DFT results

With Boltzmann equation in r2SCAN, we obtain for trigonal CuMgSmAs2 (P3m1) (temperature: 300) a mean κ_lat at T = 300 K obtained by solving the phonon Boltzmann equation with r2SCAN force constants of 1.75 W/(m·K), a r2SCAN phonon thermal conductivity κph in the direction of poorest heat conduction at 300 K of 0.83 W/(m·K), a lattice thermal conductivity anisotropy κ_max/κ_min at 300 K (r2SCAN) of 2.7, an average frequency-normalised phonon broadening at 300 K at the r2SCAN level of 5.5 % and an off-diagonal fraction κOD/κL at 300 K (BTE, r2SCAN) of 6 %.

With Boltzmann equation in r2SCAN, we obtain for thenardite (Na2SO4) (Fddd) a mean κ_lat at T = 300 K obtained by solving the phonon Boltzmann equation with r2SCAN force constants of 1.84 W/(m·K).

With Boltzmann equation in r2SCAN, we obtain for orthorhombic ordered K0.75Na0.25Ge (Cmcm) (temperature: 300) a mean κ_lat at T = 300 K obtained by solving the phonon Boltzmann equation with r2SCAN force constants of 0.36 W/(m·K).

Calculations on trigonal ScCdLiF6 (P-31c) (temperature: 300) with Boltzmann equation in r2SCAN yield a mean κ_lat at T = 300 K obtained by solving the phonon Boltzmann equation with r2SCAN force constants of 2.39 W/(m·K).

With Boltzmann equation in r2SCAN+rVV10, we obtain for LaSeBr (P21/c) a mean κ_lat at T = 300 K obtained by solving the phonon Boltzmann equation with r2SCAN force constants of 1.20 W/(m·K).

Calculations on ZrSnSe2S2 (P-3m1) (temperature: 300) with Boltzmann equation in r2SCAN+rVV10 yield a mean κ_lat at T = 300 K obtained by solving the phonon Boltzmann equation with r2SCAN force constants of 8.25 W/(m·K), a smallest eigenvalue of the κL tensor at 300 K (r2SCAN-BTE) of 1.17 W/(m·K), a lattice thermal conductivity anisotropy κ_max/κ_min at 300 K (dispersion-corrected r2SCAN) of 10.1, a r2SCAN+vdW average phonon linewidth-to-frequency ratio at 300 K of 3.0 % and an off-diagonal fraction κOD/κL at 300 K (BTE, r2SCAN) of 1 %.

Calculations on Zn3PICl2 (Pm) with Boltzmann equation in r2SCAN+rVV10 yield a mean κ_lat at T = 300 K obtained by solving the phonon Boltzmann equation with r2SCAN force constants of 1.88 W/(m·K), a smallest eigenvalue of the κL tensor at 300 K (r2SCAN-BTE) of 1.36 W/(m·K), a relative coherence contribution to the lattice thermal conductivity at 300 K (dispersion-corrected r2SCAN) of 5 %, a r2SCAN+vdW average phonon linewidth-to-frequency ratio at 300 K of 4.1 % and a ratio of largest to smallest principal lattice thermal conductivity at 300 K from the phonon Boltzmann equation at the r²SCAN level of 1.63.

With Boltzmann equation in r2SCAN, we obtain for hexagonal LaPO4 a mean κ_lat at T = 300 K obtained by solving the phonon Boltzmann equation with r2SCAN force constants of 4.16 W/(m·K). In the lab, LaPO4 (P21/c) shows a thermal conductivity of 3.61 W/(m K) (polycrystal, 298 K, from thermal diffusivity).

With Boltzmann equation in r2SCAN+rVV10, we obtain for monoclinic Zn10Cs2P3I13 (Cm) (temperature: 300) a mean κ_lat at T = 300 K obtained by solving the phonon Boltzmann equation with r2SCAN force constants of 0.37 W/(m·K), a smallest eigenvalue of the κL tensor at 300 K (r2SCAN-BTE) of 0.34 W/(m·K), a ratio of largest to smallest principal lattice thermal conductivity at 300 K from the phonon Boltzmann equation at the r²SCAN level of 1.15, a r2SCAN+vdW average phonon linewidth-to-frequency ratio at 300 K of 3.7 % and a relative coherence contribution to the lattice thermal conductivity at 300 K (dispersion-corrected r2SCAN) of 37 %.